Computed values

triclinic lanthanum bismuth oxide (La2Bi7O14) in P1
functional: r2SCAN meta-GGA
calculated minimum direct band gap: 0.59 eV
calculated band gap including spin-orbit coupling: 0.43 eV

glassy Sb40Se60
functional: r2SCAN+rVV10
remark: a learned potential made the glass; this method failed its lab check; its conductivities tend to be low
κ at 300 K in the Allen-Feldman model: 0.181 W/m·K
coefficient of thermal diffusivity at 300 K: 0.139 mm²/s

tetragonal BaAg9In4 intermetallic in I4/mcm
functional: r2SCAN meta-GGA
calculated bandgap energy: 0.00 eV

V5Cr3 intermetallic, thin film exposing the (110) face, ~8 Å thick
functional: MS1
density of states within about 0.2 eV of the Fermi energy: 1.014 states/eV per atom

AgBi3O6 in P2/m
functional: r2SCAN meta-GGA
E_hull: 49 meV per atom
energy of cohesion: 3.64 eV/atom
crystal density: 9.01 g cm⁻³
formation energy with SOC: -0.825 eV/atom

tetragonal TiAl(110) grown on orthorhombic HfSi2(010)
functional: r2SCAN+rVV10
interface separation energy: 3.49 J/m^2
minimum atom–atom distance between film and substrate: 2.51 Å
contact potential difference: -1.32 eV

cubic lead vanadium oxide (PbV2O7) in Pa-3
functional: r2SCAN+U
bulk modulus: 50 GPa

triclinic TlRuH2Cl8 in P-1
functional: r2SCAN+rVV10 shifted to the HSE06 gap
calculated absorption onset energy minus bandgap: 0.38 eV
direct absorption onset at α = 10 μm⁻¹: 2.91 eV
coefficient of direct absorption for 589 nm light: 0.22 per μm
ideal PCE at 0.5 μm absorber thickness (direct transitions only): 11.0 %

triclinic bismuth copper vanadium oxide (Bi2CuVO7) in P-1
functional: r2SCAN meta-GGA
K/G: 2.19
vl: 4.14 km/s
transverse sound velocity: 2.21 km/s
average acoustic velocity: 2.47 km/s
ΘD: 307 K
minimum lattice thermal conductivity κ_min: 0.83 W/m·K

tetragonal NaLiSO4 in I-4
functional: DFT (PBEsol)
bulk modulus: 37 GPa

orthorhombic Y3Pt3InSn2 intermetallic in Amm2
functional: r2SCAN meta-GGA
average interband ε₂ between 800 and 2500 nm: 15

monoclinic LiSeF5 in Cc, point defect O(F), 4a site at (0.33, 0.48, 0.3)
functional: HSE06 hybrid DFT
trap level Et − Ev (+/0): 1.95 eV
trap depth Ec − Et (+/0): 5.21 eV
trap level Et − Ev (0/−): 2.18 eV
trap depth Ec − Et (0/−): 4.98 eV

trigonal magnesium aluminum silicide (MgAl2Si2) in P-3m1
functional: r2SCAN + spin-orbit coupling
remark: The undoped crystal's own electrons and holes change the coefficient by 10 μV/K or more up to 10²¹ per cm³ at 300 K, up to 10²¹ at 600 K and up to 10²¹ at 900 K, and the second set's often at heavier doping and lower temperature too. Those values, of which some even have their sign reversed, hang on the overlap, and on giving electrons and holes the same relaxation time. r2SCAN can close a real gap. HSE06 gives these bands no gap
intrinsic Seebeck coefficient along the a axis at 300 K: -27 μV K⁻¹
intrinsic Seebeck coefficient along the a axis at 600 K: -47 μV K⁻¹
intrinsic Seebeck coefficient along the a axis at 900 K: -61 μV K⁻¹
thermoelectric power of the undoped crystal parallel to the c axis at 300 K: 3 μV K⁻¹
thermoelectric power of the undoped crystal parallel to the c axis at 600 K: 6 μV K⁻¹
thermoelectric power of the undoped crystal parallel to the c axis at 900 K: 5 μV K⁻¹

cubic praseodymium iron phosphide (PrFe4P12) in Im-3
functional: BLYP
remark: 4f moments left out
spin contribution to the Fe magnetic moment: 0.00 μ_B

monoclinic SiSe2 in P21/c, point defect V(Si), on the 4e position, fractional coordinates 0.36, 0.2, 0.36
functional: r2SCAN+rVV10 with HSE06 band edges
remark: further charges may be stable
no. of unpaired electrons for defect charge +2: 0.00
no. of unpaired electrons for defect charge 0: 0.00
no. of unpaired electrons for defect charge -1: 1
no. of unpaired electrons for defect charge -2: 0.00

cubic gallium hafnium sulfide (GaHf4S8) in F-43m
functional: r2SCAN meta-GGA
enthalpy of formation: -1.58 eV/atom

tetragonal barium calcium sulfide (BaCa3S4) in P4/mmm
functional: r2SCAN+rVV10
number of electrons in occupied 5p states per Ba atom: 6.0
centre of gravity of the occupied Ba 5p states with respect to the top of the valence band: -11.05 eV
number of electrons in occupied 3p states per S atom: 5.4
centre of gravity of the occupied S 3p states with respect to the top of the valence band: -1.34 eV

hexagonal Sc3Ru3Ge2Si in P-62m
functional: r2SCAN meta-GGA
wavelength of the dip in reflectivity: 520 nm
R at the reflectance dip: 47 %

monoclinic calcium cadmium arsenide (Ca2CdAs2) in Cm
functional: HSE06 with spin-orbit coupling where it matters, averaged at 300 K, over all directions
direction-averaged hole mass from HSE06: 0.40 m_0

Zr4IrGa in I422, neutral Zr-on-Ir antisite, 24-atom cell
functional: r2SCAN meta-GGA
mean outward displacement of first-shell atoms from the defect site: 0.087 Å
largest atomic shift in the host crystal: 0.094 Å

cubic TiNiCuAl intermetallic in F-43m, +1% (001) biaxial strain
functional: r2SCAN meta-GGA
calculated bandgap energy: 0.00 eV

Ba2Pd7In12 in P-6
functional: r2SCAN meta-GGA
average volume per atom: 22.2 A^3/atom

trigonal strontium copper rhodium oxide (Sr3Cu2RhO9) in P-3m1
functional: r2SCAN meta-GGA
magnetic moment: 0.00 Bohr magnetons per atom

monoclinic NaPO3 in P21/c
functional: r2SCAN meta-GGA
enthalpy of formation: -2.39 eV/atom
experiment: NaPO3 (phase not stated): formation enthalpy = -1207 kJ/mol, or -2.502 eV/atom (298.15 K)

rubicline (RbAlSi3O8)
functional: r2SCAN meta-GGA
enthalpy of formation: -3.05 eV/atom

cubic ZrN(100)/tetragonal CuAlS2(101) contact
functional: r2SCAN+rVV10 with HSE06 band edges
remark: this method failed a lab check: a barrier's change between two metals on one substrate
electron Schottky barrier: 2.02 eV
hole Schottky barrier: 1.12 eV

Ba2AuF6 in Cmce
functional: r2SCAN meta-GGA
bandgap pressure coefficient αP: -1.3 meV/GPa
calculated hydrostatic deformation potential of the gap (dE_g/dlnV): 0.07 eV
calculated slope of the minimum direct gap vs. ln(V/V0): 1.02 eV
d ln M/d ln V: 0.00
bulk modulus (K): 49.7 GPa

tetragonal PdAgSn4 intermetallic in P4/mmm
functional: r2SCAN meta-GGA
calculated band gap including spin-orbit coupling: 0.00 eV

AuZr4S8 in F-43m
functional: r2SCAN meta-GGA
Drude plasma frequency: 2.22 eV
√⟨v_F²⟩: 3.78 ×10⁵ m/s
figure of merit ρ0λ: 38.7 ×10⁻¹⁶ Ω m²

Sc2CrTeO8 in Cmmm
functional: r2SCAN meta-GGA
bulk modulus: 197 GPa

tetragonal NdPS4 in I41/acd
functional: r2SCAN meta-GGA
average volume per atom: 24.3 A^3/atom
experiment: volume = 23.57 Å³/atom (diffraction)

tetragonal Cs3AgAuCl2Br3 in I4mm
functional: rMS-RPBEl
average volume per atom: 41.9 A^3/atom